Crystal  Symmetry  Functional  r2SCAN+U vibrational entropy S_vib at 298 K [J/(mol K)]  Lowest phonon frequency at cell-doubling wave vectors (r2SCAN+U, negative if imaginary) [cm^-1]  First phononic bandgap edge ratio f_upper/f_lower from r2SCAN+U (1 when there is no gap)  ω_max(Γ) (r2SCAN+U, no LO-TO splitting) [cm^-1]  r2SCAN+U most negative phonon frequency (0 if no imaginary modes) [cm^-1]  Lowest ω_opt(Γ) (r2SCAN+U, < 0 if imaginary) [cm^-1]  experimental value
rutile NiF2  P42/mnm  harmonic phonons (r2SCAN+U, with PBE+U's Born charges)  64.5  93  1  536  0  63  standard entropy = 73.6 J/(mol K) (298 K)
wurtzite manganous oxide (MnO)  -  harmonic phonons (r2SCAN+U, with PBE+U's Born charges)  47.8  57  1.43  493  0  76  MnO (Fm-3m): standard entropy = 14.3 cal/(mol K) (298 K, nonstoichiometric compound); MnO (antiferromagnetic, rhombohedrally distorted rocksalt, Fm-3m): highest zone-centre phonon = 292 cm⁻¹ (single crystal, 5 K, far-infrared reflectivity)
perovskite potassium trifluorocobaltate(II) (KCoF3)  Pm-3m, no. 221  r2SCAN+U, harmonic  142.5  44  1  446  0  125  standard entropy = 39.4 cal/(mol K) (298.15 K, calorimetry), highest zone-centre phonon = 423 cm⁻¹ (at room temperature, by infrared reflectivity, on a single crystal)
FeNi5Li3O9  C2/m, no. 12  r2SCAN+U, harmonic  308  85  1  576  0  145  -
CoCuLi2O4  R-3m, no. 166  harmonic phonons (r2SCAN+U, with PBEsol+U's Born charges)  112.8  58  1  644  0  85  -